With SevenNet-0 (machine-learned potential), we obtain for NiRh2Zn3 (No. 123) a mean atomic volume of 13.5 Å³ per atom. With r²SCAN, we obtain for Cu3Ga2La (No. 65) a mean atomic volume of 16.6 Å³ per atom. With HSE06, we obtain for SiSe2 (I-42d) a mean atomic volume of 52.7 Å³ per atom. In experiments on SiSe2 (Ibam), the volume is 28.25 Å³/atom (diffraction). Calculations on Sc3Se2Te2 (No. 12) with r²SCAN+rVV10 yield a mean atomic volume of 25.0 Å³ per atom. With r²SCAN, we obtain for PbZnF6 (R-3) a mean atomic volume of 13.8 Å³ per atom. Experiment gives it a volume of 13.86 Å³/atom (diffraction). Calculations on CoGeNi4O8 (No. 216) with r²SCAN+U yield a mean atomic volume of 9.9 Å³ per atom. Calculations on NiPtGe4 (P2/m) (1 + 1 superlattice) with SevenNet-0 (machine-learned potential) yield a mean atomic volume of 17.1 Å³ per atom. Calculations on AuPdSr4 (No. 15) with r²SCAN+rVV10 yield a mean atomic volume of 39.5 Å³ per atom. Calculations on AgO2Sr (No. 123) with PBEsol yield a mean atomic volume of 14.5 Å³ per atom. With r²SCAN, we obtain for Al2Y (No. 139) a mean atomic volume of 21.0 Å³ per atom. Calculations on I2PdSe6 (No. 2) with HSE06+D3 yield a mean atomic volume of 30.0 Å³ per atom. Calculations on CuGdKO6W (No. 1) with HSE06 yield a mean atomic volume of 12.4 Å³ per atom.